Calculated properties

r2SCAN meta-GGA predicts that ScCo4Sn2Ge4 in I-42m, No. 121 has a worst-axis ρ_0λ of 34.1 ×10⁻¹⁶ Ω m².

r2SCAN meta-GGA predicts that Sc2HfC2 in R-3m has a real permittivity ε′ at 633 nm of 5.8 and an absorptive part ε_2 of the complex permittivity for 633 nm light of 7.6.

r2SCAN+rVV10 with HSE06 band edges predicts that RbF (100) with a Pt (100) overlayer (remark: this method failed a lab check: a barrier's change between two metals on one substrate) has an n-type Schottky barrier of 5.38 eV and a p-type Schottky barrier of 2.36 eV.

r2SCAN+rVV10 predicts that LaAgTeSe in P21/c has a cell volume per atom of 26.6 Å³ per atom.

r2SCAN meta-GGA predicts that Rh7Al in Fm-3m has an unscreened intraband plasma energy of 7.42 eV, a Q_LSP (−ε′/ε″) at 633 nm of 1.2, an opaque-surface solar absorptance α_sol of 19 %, a fraction of daylight transmitted by a 10-nm-thick film of 15 % and an average interband ε₂ between 800 and 2500 nm of 62.

DFT (PBEsol) predicts that AcSc7In8F48 in R-3, No. 148 has a crystal density of 3.71 g/cc and a signed distance to the hull of all other phases (positive above) of 20 meV atom⁻¹.

r2SCAN meta-GGA predicts that La3Pt4Al4 in Immm, No. 71 has a real permittivity ε′ at 633 nm of -2.3 and an absorptive part ε_2 of the complex permittivity for 633 nm light of 16.

r2SCAN meta-GGA gives ScRh4CuGa2 in P4/mmm, No. 123 an average interband ε₂ between 800 and 2500 nm of 27.

r2SCAN meta-GGA predicts that K2CaMg5Si8O22(OH)2 in C2, No. 5 has a mean Bader basin volume V_Bader of K of 17.8 Å^3, a mean Bader basin volume V_Bader of Ca of 12.2 Å^3, a mean Bader basin volume V_Bader of Mg of 4.6 Å^3, a mean Bader basin volume V_Bader of H of 3.0 Å^3, a mean Bader basin volume V_Bader of Si of 2.8 Å^3 and a mean Bader basin volume V_Bader of O of 15.4 Å^3.

r2SCAN + spin-orbit coupling gives free carriers (electrons) in Bi3AsTe6 in R3m, No. 160 (remark: The undoped crystal's own electrons and holes change the coefficient by 10 μV/K or more up to 10¹⁹ per cm³ at 300 K, up to 10¹⁹ at 600 K and up to 10²⁰ at 900 K, and the second set's often at heavier doping and lower temperature too. Those values, of which some even have their sign reversed, hang on the gap, and on giving electrons and holes the same relaxation time. r2SCAN usually makes a gap too narrow. HSE06 gives these bands a gap of 0.07 eV) a (S²σ/τ)_max at T = 300 K subject to abs(S) ≥ 100 μV/K of 4.2 ×10¹⁰ W/(m K² s).

HSE06 hybrid DFT gives AgCuIn2Se4 in I-42m, No. 121 a theoretical direct gap E_g,dir of 0.608 eV and a harmonic mean of the directional hole effective masses of 0.200 m_e. When AgCuIn2Se4 (alloy, I-42d) is measured, the band gap is 1.09 eV (film, 300 K, optical transmission).

HSE06 hybrid DFT predicts that Fr4AmO5 in C2, No. 5 has a theoretical E_gap of 2.18 eV.

r2SCAN meta-GGA gives La2NiScS5 in Cmc21 a ratio of bulk modulus to shear modulus of 2.04, a longitudinal sound velocity v_L of 5.35 km/s, a shear-wave speed c_s of 2.91 km/s, a Debye velocity of 3.25 km/s, a Debye temperature (Θ_D) of 351 K and a minimum lattice thermal conductivity of 0.82 W/m-K.

r2SCAN meta-GGA gives Pt2Ga in Pnma, No. 62 a formation energy per atom of -0.58 eV/atom.

r2SCAN+rVV10 predicts that Cs4MnAs2S8 in P-1, No. 2 has an electric field gradient V_zz at Mn of 2.28 ×10²¹ V/m², a Mn-site field-gradient asymmetry parameter of 0.37, a Mn quadrupolar coupling constant C_Q (absolute value) of 18.2 MHz and a highest-frequency Mn NQR line of 5.33 MHz.

r2SCAN meta-GGA predicts that Ca2PtO4 in Pbca, No. 61 has a mean Bader basin volume V_Bader of Ca of 11.8 Å^3, a mean Bader basin volume V_Bader of Pt of 12.4 Å^3 and a mean Bader basin volume V_Bader of O of 13.2 Å^3.

r2SCAN meta-GGA predicts that Ca2ZnSnF8 in P2/m, No. 10 has an elastic shear modulus of 22.7 GPa, a Young's modulus of 62.4 GPa, a negative ratio of transverse to axial strain of 0.37, a crystal density of 4.27 g/cc, a bulk modulus B of 81.9 GPa and a universal elastic anisotropy (A_U) of 3.6.

r2SCAN meta-GGA predicts that SrRh2Si in P63/mmc has an electric field gradient V_zz at Rh of -7.43 ×10²¹ V/m² and a Rh-site field-gradient asymmetry parameter of 0.87.

r2SCAN+rVV10 predicts that Fr2HgI2Cl2 in P2_1/m, No. 11 has an average Bader charge of Fr of 0.86 e, an average Bader charge of Hg of 0.57 e, an average Bader charge of I of -0.44 e and an average Bader charge of Cl of -0.70 e.

r2SCAN meta-GGA gives TbMnSi in P4/nmm, No. 129 a formation energy per atom of -0.67 eV/atom.

r2SCAN meta-GGA predicts that TaPt8Ga2 in C2/m, No. 12 has a Drude plasma frequency of 3.07 eV, an rms band velocity at the Fermi level of 2.84 ×10⁵ m/s, a ρλ of 16.7 ×10⁻¹⁶ Ω m², a minimum plasma energy ħω_p of 2.81 eV, a largest intraband plasma frequency of 3.25 eV and a product of bulk resistivity and mean free path (ρ_0λ) along the optimal axis of 14.8 ×10⁻¹⁶ Ω m².

r2SCAN meta-GGA gives Fe2CoPdN in P4/mmm, No. 123 a 2p-projected electron count per N site in the occupied bands of 4.4 and an occupied N 2p band center relative to the Fermi level of -6.68 eV.

DFT (PBEsol) predicts that Cu4ZnHgSn2Se6Te2 in Cm, No. 8 (uniaxially strained by -3% along [010]) has a cell volume per atom of 24.5 Å³ per atom.

r2SCAN+rVV10 predicts that La4PTe3 in Cmmm, No. 65 has a minimum La–P interatomic distance of 2.97 Å and a minimum La–Te interatomic distance of 3.19 Å.

r2SCAN meta-GGA gives SrMgAsF in P4/nmm a bulk modulus B of 53 GPa.

r2SCAN meta-GGA gives La5Bi2O6 in I4/mmm, No. 139 a reflectance difference between polarizations at 633 nm of 24 points, a mean interband contribution to Im ε between 800 and 2500 nm of 1.1, a ⟨σ_abs⟩/V over the 700–1350 nm band for a small sphere in H₂O of 29.9 μm² per μm³ and a ⟨σ_abs⟩/V over the 400–700 nm band for a small sphere in H₂O of 6.0 μm² per μm³.

r2SCAN meta-GGA gives Mn3InC in Pm-3m, No. 221 (remark: the magnetic order is undecided) a maximum local moment m_max of 3.19 Bohr magnetons, a spontaneous magnetization of 0.00 T, a modulus of the electron spin polarization P(E_F) of 0.00 % and a lowest energy among non-FM spin configurations, referenced to FM of -1 meV per magnetic atom.

r2SCAN meta-GGA gives Ba5PdAg2 in C2/c, No. 15 a theoretical E_gap of 0.00 eV.

r2SCAN meta-GGA gives RuIrGaSi in F-43m, No. 216 a Drude plasma frequency of 4.34 eV, an rms band velocity at the Fermi level of 8.66 ×10⁵ m/s and a ρλ of 25.3 ×10⁻¹⁶ Ω m².

r2SCAN meta-GGA gives LaMgCd2 in Fm-3m, No. 225 a L* (CIELAB colour) of 81, a colour parameter a* of 4, a CIE 1976 b* coordinate of -2 and a colour coordinate C* (CIELAB) of 5.

HSE06 hybrid DFT gives Y2Ru3Pd in R-3m, No. 166 a theoretical E_gap of 0.00 eV.

r2SCAN+rVV10 gives melt-quenched amorphous IGZO (Ga:In:Zn = 50:43:7) (remark: a learned potential made the glass) a volumetric mass density of 6.03 g/cc.